Formula	Space group	System	measured	Functional	Remark	Result
LaGaSe2	Cm	at 600 K	-	r2SCAN+rVV10	-	κ_L ∥ a (within one 100 nm grain) 0.93 W/(m K); b-axis lattice thermal conductivity of a single 100 nm grain 1.1 W/(m K); intragranular κ_lat along the c axis (grain size 100 nm) 1.0 W/(m K)
cubic Cu₃O₁₂Sn₄Sr	Im3̄, no. 204	-	-	HSE06 hybrid DFT	-	clamped-ion dielectric permittivity ε(∞) 4.28; refractive index (RI) 2.07; optical birefringence 0.000; below-gap reflectance 0.121; electronic polarizability 28.4 Å³ per formula unit
NiCoCr4S8	F-43m	-	-	r2SCAN+U and HSE06	-	static ε_r 10.7
triclinic Co₃Mg₂O₈	P1̄, no. 2	-	-	r2SCAN+U	without LO-TO splitting	highest Γ-point phonon frequency 711 cm^-1
Pbam Pb3O4(110) on P42/nmc HfO2(101)	-	-	-	r2SCAN+rVV10	-	W_sep 0.74 J m-2; shortest film–substrate distance 2.04 Å; dipole potential step across the interface -1.17 eV
SrPt2Ge2	P4/nmm	-	-	r2SCAN meta-GGA	-	formation energy per atom -0.85 eV per atom
Ca3ZnO4	Pmn21	-	-	r2SCAN shifted to the HSE06 gap	-	lowest photon energy with direct absorption coefficient α_dir ≥ 1 μm⁻¹ 4.25 eV; theoretical optical absorption onset relative to E_g 0.28 eV; lowest photon energy with direct absorption coefficient α_dir ≥ 10 μm⁻¹ 5.25 eV; direct absorption coefficient at 589 nm 0.00 per μm; ideal solar cell efficiency for a 0.5 μm thick absorber with direct absorption only 0.0 %
monoclinic Cl₄Cs₂O₂U	C2/m, no. 12	-	volume = 29.24 Å³/atom (diffraction)	r2SCAN+rVV10	-	atomic volume 28.3 Å3/atom
Ag3NbSe2S2	Cmm2	holes	-	r2SCAN+SOC	-	peak relaxation-time-normalized power factor at room temperature with S at least 100 μV K⁻¹ in absolute value 15 ×10¹⁰ W/(m K² s)
Y6Fe4AgAu	I4/mmm	-	-	r2SCAN meta-GGA	doubtful: it relaxed to a cell whose proportions differ from the given one's by over 8%	theoretical E_g 0.00 eV
α-AgGaO2	R-3m	-1% uniaxial strain along [11-20]	unstrained AgGaO2 (R-3m): optical gap = 2.38 eV (optical onset)	r2SCAN meta-GGA	-	theoretical E_g 1.09 eV
monoclinic Al₂Hf₆NP	C2/m, no. 12	lattice fixed to that of Ti₆Al₂PN	-	HSE06 hybrid DFT	-	theoretical E_g 0.00 eV
tetragonal CaGeHNi	P4/nmm, no. 129	-	-	r2SCAN meta-GGA	-	R at λ = 450 nm 32 %; R at λ = 550 nm 41 %; R at λ = 633 nm 50 %; R at λ = 650 nm 51 %
trigonal BaBiNbO₆	P312, no. 149	-	-	r2SCAN+D3(BJ)-ATM	-	static ε_r 18.1
rhombohedral Au₄CaInY₂	R3̄m, no. 166	-	-	r2SCAN meta-GGA	-	Ca 3d contribution to N(E_F) in states per eV per Ca atom 0.27; Y 4d contribution to N(E_F) in states per eV per Y atom 0.77; Au 5d contribution to N(E_F) in states per eV per Au atom 0.068; In 5s contribution to N(E_F) in states per eV per In atom 0.028; In 5p contribution to N(E_F) in states per eV per In atom 0.54
hexagonal Bi₂Hf₃IrZr₃	P6̄2m, no. 189	-	-	r2SCAN meta-GGA	-	single-crystal elastic constant C11 200 GPa; single-crystal elastic constant C12 94.7 GPa; single-crystal elastic constant C13 79.8 GPa; single-crystal elastic constant C33 183 GPa; single-crystal elastic constant C44 81.4 GPa